Computed values

Na3AuIn3O8 in C2/m | r2SCAN | hole eff. mass (4° from a): 2.1 m0 | hole effective mass along the b axis: 6.6 m0 | hole effective mass at 4° from the normal to the ab plane: 35 m0
RbH2PO4·H2O in P21/c | r2SCAN | conduction-band Fröhlich electron–phonon coupling constant: 3.89 | e⁻ polaron binding energy: 183 meV | electron polaron mass: 1.2 m0 | hole–LO-phonon Fröhlich coupling αh: 23.2 | average ħω_LO: 45 meV
tricalcium aluminate (Ca3Al2O6) in I4/mmm, pH: 7 | a Pourbaix diagram (r2SCAN, with tabulated energies of ions and oxides) | Pourbaix decomposition energy at pH 7 and 1.23 V: 0.42 eV per atom | atomic fraction lost to dissolution or gas evolution at pH 7 and 1.23 V (excluding O and H): 60 %
Zr6Pd7Al16 in Fm-3m | r2SCAN | ħω_p: 2.7 eV | root-mean-square Fermi velocity: 0.45 ×10⁶ m/s | ω_log: 13 meV | ħω̄_2: 19 meV | electron-phonon coupling constant λ times mean square phonon energy: 120 meV² | λ-weighted median phonon energy: 11 meV
Ba3La6CoCu2 in P-31c | r2SCAN+rVV10 | theoretical band-gap energy: 0.0 eV
BaMgAl3 in I-4m2 | r2SCAN | occupation n_5p per Ba atom: 6.0 | normalized first moment of the occupied Ba 5p projected density of states about EF: -13.40 eV | occupation n_3p per Al atom: 2.7 | normalized first moment of the occupied Al 3p projected density of states about EF: -2.17 eV
BaRhSn in P213 | r2SCAN | rigidity modulus: 8.5 GPa | Young modulus: 24.2 GPa | transverse contraction ratio: 0.42 | density: 6.63 g cm⁻³ | bulk modulus under hydrostatic loading: 50.0 GPa | universal anisotropy index A^U: 0.00
MgCdTe2 in P3m1 | r2SCAN and r2SCAN+rVV10 (remark: signs depend on the cell's orientation) | ionic contribution to the electro-optic coefficient r33: 0.03 pm/V | ionic contribution to the electro-optic coefficient r22: 0.46 pm/V | ionic contribution to the electro-optic coefficient r13: -0.48 pm/V | ionic contribution to the electro-optic coefficient r51: -0.33 pm/V